Calculated properties

Calculations on Li6Co3I14 (P2/m) with r²SCAN+rVV10 yield an average volume per atom of 34.1 Å3/atom.
Calculations on w-BN (No. 186) with PET-OMAD-S (machine-learned potential) yield an average volume per atom of 5.9 Å3/atom. Measurements on BN (F-43m) find a volume of 5.91 Å³/atom (diffraction).
With r²SCAN+rVV10, we obtain for ClHf₂N₂ (No. 164) an average volume per atom of 15.3 Å3/atom.
With optB86b-vdW, we obtain for As₄CsFO₆ (No. 191) an average volume per atom of 18.9 Å3/atom.